DFT results

| Crystal | Symmetry | System | measured | Functional | Remark | Result |
|---|---|---|---|---|---|---|
| YBi2O4Br | P4/mmm | at 300 K | - | r²SCAN | - | median phonon group velocity (heat-carrying modes, minimum-κ direction) 1.6 km s⁻¹; median phonon scattering time for heat-carrying modes in the direction of poorest heat conduction 40 ps |
| BiLaSrBaO6 | Pc | - | - | r²SCAN | - | mean atomic volume 16.4 Å3/atom |
| P3121 BaZnO2(01-12) on I-42d CuAlTe2(001) | - | - | - | r2SCAN+rVV10 | - | minimum distance across the interface d_min 1.70 Å |
| PdGeS | Pca21 | absolute temperature 300 K | - | r²SCAN | - | phonon thermal conductivity 17 W m⁻¹ K⁻¹; κ_lat without phonon-isotope scattering 18 W m⁻¹ K⁻¹; κL at 100 nm grain size 8.2 W m⁻¹ K⁻¹; lattice thermal diffusivity αL 8.0 mm²/s; volumetric heat capacity at constant volume 2.18 MJ/(m³ K); heat-capacity-weighted anharmonic linewidth (% of frequency) 0.42 |
| La2Ga2Si | Cmcm | - | - | r²SCAN | - | modulus of elasticity in shear 45.5 GPa; Young modulus 112 GPa; Poisson ratio 0.24; ρ 6.00 g/cm^3; hydrostatic bulk modulus 71.0 GPa; Ranganathan–Ostoja-Starzewski anisotropy index 0.53 |
| Sr3B2O6 | R-3c | (01-12) surface, O-terminated, with Sr beneath, from the bulk band edges | - | r²SCAN | - | surface IP 5.25 eV |
| Ca2RhTaO6 | P21/c | - | - | r2SCAN with spin–orbit coupling | The undoped crystal's own electrons and holes change the coefficient by 10 μV/K or more up to 10¹⁸ per cm³ at 900 K, and the second set's often at heavier doping and lower temperature too. Those values hang on the gap, and on giving electrons and holes the same relaxation time. r2SCAN usually makes a gap too narrow. HSE06 gives these bands a gap of 2.93 eV; The holes are so heavy that they may hop rather than move in bands, which the calculation assumes | intrinsic S at 900 K -796 uV/K |
| Al4Ni2TaTi | Pmm2 | -3% uniaxial deformation along [001] | - | r²SCAN | - | mean lateral strain ε_lat 1.059 % |
| CoS | C2/m | - | CoS (P63/mmc): volume 12.66 Å³/atom (diffraction) | r2SCAN+rVV10 | - | mean atomic volume 16.6 Å3/atom |
| SnInNi | F-43m | - | - | r²SCAN | - | imaginary dielectric function ε2 (interband only) at 0.5 eV 30; imaginary dielectric function ε2 (interband only) at 0.75 eV 14; imaginary dielectric function ε2 (interband only) at 1 eV 9.8; imaginary dielectric function ε2 (interband only) at 1.25 eV 9.0; imaginary dielectric function ε2 (interband only) at 1.5 eV 9.2; imaginary dielectric function ε2 (interband only) at 2 eV 22 |
| AgCu2Pt3 | P-3m1 | - | - | r²SCAN | - | lightness (L*) 83; CIELAB a* 1; b* value 4; colour coordinate C* (CIELAB) 4 |
| LaIr3Sn2 | P6/mmm | - | - | r²SCAN | - | imaginary dielectric function ε2 (interband only) at 0.5 eV 35; imaginary dielectric function ε2 (interband only) at 0.75 eV 43; imaginary dielectric function ε2 (interband only) at 1 eV 23; imaginary dielectric function ε2 (interband only) at 1.25 eV 21; imaginary dielectric function ε2 (interband only) at 1.5 eV 22; imaginary dielectric function ε2 (interband only) at 2 eV 17 |
| GaAl4AsSb4 | R3m | - | - | PET-OMAD-S (machine-learned potential) | - | wavenumber of the lowest-lying optical phonon at the Brillouin zone centre (negative if imaginary) 37.26 cm⁻¹ |
| amorphous 57HfO2-43SrO (mol%) | - | - | - | r2SCAN+rVV10 | a learned potential made the glass | Cahill-Pohl lower limit to the thermal conductivity at room temperature 0.76 W m⁻¹ K⁻¹; Cahill-Pohl minimum thermal conductivity at high temperature 0.82 W m⁻¹ K⁻¹; longitudinal acoustic velocity 4.32 km s⁻¹; transverse acoustic velocity 2.28 km s⁻¹ |
| WZ GaAs | - | As interstitial | - | r2SCAN with HSE06 band edges | - | zero-phonon energy for hole capture at a centre of charge -1 0.89 eV; structural relaxation energy after a defect of charge -1 captures a hole 0.17 eV; emission maximum assuming radiative hole capture by a center of charge -1 0.72 eV; photoluminescence linewidth at room temperature for recombination of a valence-band hole with the defect in charge state -1 0.23 eV |
| ZrPdCu4 | F-43m | - | - | r²SCAN | - | g(EF) 0.30 per eV per atom |
| Mg3Pt2Zn2 | C2/m | - | - | r²SCAN | - | g(EF) 0.30 per eV per atom |
| Pd2Ni2Al | I4/mmm | - | - | PET-OMat-S (machine-learned potential) | - | stiffness matrix element C44 97.35 GPa; Poisson's ratio from the Hill-averaged bulk and shear moduli 0.407 |
| MnNiTeS | R3m | absolute temperature 300 K | - | r2SCAN+rVV10 | - | phonon frequency at which cumulative κ_lat reaches 50% of the total 35 cm⁻¹; phonon frequency at which cumulative κ_lat reaches 90% of the total 84 cm⁻¹ |
| SnIn3Sr2 | Cm | - | - | r²SCAN | - | C44 28.1 GPa; C55 19.2 GPa; C66 20.2 GPa; C15 -5.0 GPa; C25 7.9 GPa; C35 -0.5 GPa |
| CdP4 | P21/c | O at the P position, 4e site at (0.26, 0.21, 0.75), most favorable growth conditions for the defect | - | r2SCAN with HSE06 band edges | - | defect formation energy at mid-gap 1.40 eV |
| Sr7Ag7CuHgAs8O32 | Cm | - | - | r2SCANh | - | computed band gap in the presence of spin-orbit coupling 1.42 eV; ρ 5.57 g/cm^3; decomposition energy ΔEd (compound minus competing phases) 53 meV/atom |
| cubic WO3 | - | holes in the valence band | - | HSE06 with spin–orbit coupling | - | largest ratio of power factor to scattering time at room temperature 44 ×10¹⁰ W/(m K² s); largest ratio of power factor to scattering time at 600 K 77 ×10¹⁰ W/(m K² s); largest ratio of power factor to scattering time at 900 K 100 ×10¹⁰ W/(m K² s) |
| SiSn (Sn content 9.375%)/SiGe (Ge content 21.875%) interface on Si(001) | - | - | - | HSE06 with spin–orbit coupling | - | conduction-band offset (Si0.78125Ge0.21875 minus Si0.90625Sn0.09375) 0.095 eV; valence-band offset (Si0.90625Sn0.09375 minus Si0.78125Ge0.21875) 0.168 eV; computed Eg(Si0.90625Sn0.09375) 0.693 eV; computed Eg(Si0.78125Ge0.21875) 0.956 eV |